DFT results

pyrochlore Y₂Hf₂O₇
functional: HSE06 hybrid DFT
remark: without LO-TO splitting
top optical phonon: 806 cm-1

Cu₂ZrSe₂S (space group No. 12), CB electrons
functional: HSE06 with spin–orbit coupling
highest power factor over relaxation time (300 K): 6.5 ×10¹⁰ W/(m K² s)
highest power factor over relaxation time (600 K): 16 ×10¹⁰ W/(m K² s)
highest power factor over relaxation time (900 K): 22 ×10¹⁰ W/(m K² s)

Fe3Ir4 (space group I4/mmm)
functional: r2SCAN meta-GGA
states at the Fermi level per eV per atom of its element (Fe 3d): 0.52
states at the Fermi level per eV per atom of its element (Ir 5d): 0.96

La5NiIn2 (space group Pbam)
functional: r2SCAN meta-GGA
plasma frequency: 1.89 eV
rms Fermi velocity: 2.02 ×10⁵ m/s
resistivity times mean free path: 30.0 ×10⁻¹⁶ Ω m²
lowest plasma frequency: 1.75 eV
highest plasma frequency: 1.98 eV
resistivity times mean free path along best axis: 26.9 ×10⁻¹⁶ Ω m²

Y₃Ni₂Al₇ (space group No. 166)
functional: r2SCAN meta-GGA
mean Bader basin volume (Y): 16.6 Å³
mean Bader basin volume (Ni): 24.7 Å³
mean Bader basin volume (Al): 16.6 Å³

RuTeSe (space group No. 61)
functional: r2SCAN meta-GGA
energy of the cheapest swap of two unlike atoms: 5.12 eV

Cs₃Co₂F₉ (space group No. 15)
functional: r2SCAN+U
hole mass (along [10−1]): 17 m_e

hexagonal Y₂O₃ (space group No. 164), [11̄00] axis strained uniaxially by +1.5%
functional: HSE06 hybrid DFT
computed band gap: 5.69 eV
experimental value: unstrained Y2O3 (bixbyite, Ia-3): band gap = 5.5 eV

Zr₂TiInN (1 1 0) surface (space group No. 123), a half layer of Zr termination above TiInN
functional: r2SCAN meta-GGA
moment within spheres of topmost atoms (Ti): 0.46 μB

BaSi₇P₁₀ (0 1 1̄) surface (space group No. 1), P termination above Si and P and, on the other side, P termination above Si
functional: r2SCAN meta-GGA
mean surface energy: 0.78 J/m²
empty surface states below conduction bottom: 0.28 eV
mean tensile surface stress averaged over directions: 0.4 N/m

LuAg₄Sc₃S₈ (space group No. 156)
functional: HSE06 hybrid DFT
computed band gap with spin-orbit coupling: 2.59 eV

fluorite-type NiSi₂ (1 1 1) surface, Si termination above Ni
functional: r2SCAN meta-GGA
surface energy: 1.14 J/m2

Na2ZrGeS5 (space group Cmc21)
functional: r2SCAN shifted to the HSE06 gap
computed onset above band gap: 0.08 eV
onset of direct absorption at 10 per μm: 3.34 eV
direct absorption at 589 nm: 1.1 per μm
efficiency of an ideal solar cell 0.5 μm thick by direct absorption: 17.5 %

Mo₃Si (111) on top of SrZn₂P₂ (0001)
functional: r2SCAN+rVV10
remark: this method failed a lab check: work of separation
work of separation: 3.12 J/m²

Cs₆Au₂ICl₃ (space group No. 12)
functional: r2SCAN+rVV10
mean Bader basin volume (Cs): 40.4 Å³
mean Bader basin volume (Au): 52.0 Å³
mean Bader basin volume (I): 59.9 Å³
mean Bader basin volume (Cl): 40.2 Å³

Ba₄RhSbO₈ (space group No. 65)
functional: r2SCAN with spin–orbit coupling
remark: The undoped crystal's own electrons and holes change the coefficient by 10 μV/K or more up to 10¹⁹ per cm³ at 600 K and up to 10²⁰ at 900 K, and the second set's often at heavier doping and lower temperature too. Those values, of which some even have their sign reversed, hang on the gap, and on giving electrons and holes the same relaxation time. r2SCAN usually makes a gap too narrow. HSE06 gives these bands a gap of 1.84 eV
undoped conductivity over relaxation time (a, 300 K): 0.00045 ×10¹⁸ per Ω m s
undoped conductivity over relaxation time (a, 600 K): 0.15 ×10¹⁸ per Ω m s
undoped conductivity over relaxation time (a, 900 K): 1.3 ×10¹⁸ per Ω m s
undoped conductivity over relaxation time (b, 300 K): 5.7e-05 ×10¹⁸ per Ω m s
undoped conductivity over relaxation time (b, 600 K): 0.012 ×10¹⁸ per Ω m s
undoped conductivity over relaxation time (b, 900 K): 0.067 ×10¹⁸ per Ω m s

PtCu₃Ag₂ (space group No. 164)
functional: MACE-MPA-0 (machine-learned potential)
elastic constant C44: 37.71 GPa
Poisson's ratio (Hill average): 0.344
longitudinal speed of sound in a polycrystal: 4.060 km/s
transverse speed of sound in a polycrystal: 1.981 km/s
elastic Debye temperature: 270.1 K

La₆MnZnN₂ (space group No. 139), -1.2% equibiaxial strain in (110)
functional: HSE06 hybrid DFT
remark: doubtful
volume: 25.2 Å³/atom

VTe (space group No. 129), absolute temperature 600 K
functional: r2SCAN+rVV10
cubic forces at classical thermal displacements percent of harmonic: 23
four phonon percent of heat carrying phonons scattering: 15
tunnelling percent of conductivity: 1

C₁₄H₁₁F₂N₃S (space group No. 2)
functional: HSE06 hybrid DFT
computed least direct gap: 4.32 eV
computed band gap with spin-orbit coupling: 4.28 eV

BaBi2CoO2(PO4)2 (space group P21/c)
functional: r2SCAN+U
mean electron mass: 1.60 m_e

C₇H₁₄INaO₆ (space group No. 20)
functional: r2SCAN+rVV10
hole mass (along b): 5.2 m_e
hole mass (along a): 16 m_e

MgMnInO₄ (space group No. 91), absolute temperature 300 K
functional: r2SCAN+U
median free path (heat carriers): 100 nm
median speed (heat carriers): 3.5 km/s
median lifetime (heat carriers): 24 ps

PtN₂ (space group No. 205), O substituting for N (O_N)
functional: r2SCAN with HSE06 band edges
transition level above valence band (+1/0): 1.50 eV
transition level below conduction band (+1/0): 0.95 eV
transition level above valence band (0/-1): 2.44 eV
transition level below conduction band (0/-1): 0.01 eV

AmTc₂O₈ (space group No. 164)
functional: r2SCAN+rVV10
volume: 15.4 Å³/atom

InAl₂NP₂ (space group No. 156), under 4 GPa
functional: DFT (PBEsol)
remark: doubtful: the gap is so narrow that the bands may be crossed or inverted
computed smallest direct gap: 0.053 eV

C7H12Cl6N6O6 (space group C2)
functional: r2SCAN+rVV10
mean electron mass: 2.70 m_e

BaMg₅Sb₄ (space group No. 164), absolute temperature 300 K
functional: r2SCAN+rVV10
median free path (heat carriers): 7.2 nm
median speed (heat carriers): 1.8 km/s
median lifetime (heat carriers): 4.4 ps

BeICl (space group No. 12)
functional: r2SCAN+rVV10
electron density of states mass: 1.9 m_e
effective density of conduction states at 300 K: 6.6e+19 per cm³
distance to the next conduction band: 0.18 eV
hole mass: 5.2 m_e
hole density of states mass: 8.4 m_e
effective density of valence states at 300 K: 6.2e+20 per cm³

Fe₀.₆B₀.₂₅Nb₀.₁₅ metallic glass
functional: r2SCAN meta-GGA
remark: a learned potential made the glass
density: 7.49 g/cm³

Ni9ZnSi2 (space group P4/mmm)
functional: r2SCAN meta-GGA
field gradient Vzz (Zn): 0.53 ×10²¹ V/m²
field gradient's asymmetry (Zn): 0.00
quadrupole coupling size (Zn): 1.55 MHz
highest NQR line (Zn): 0.465 MHz
field gradient Vzz (Si): -0.16 ×10²¹ V/m²
field gradient's asymmetry (Si): 0.00

Ba4CoCuSi6 (space group Fmm2)
functional: r2SCAN meta-GGA
net moment: 0.13 μB/atom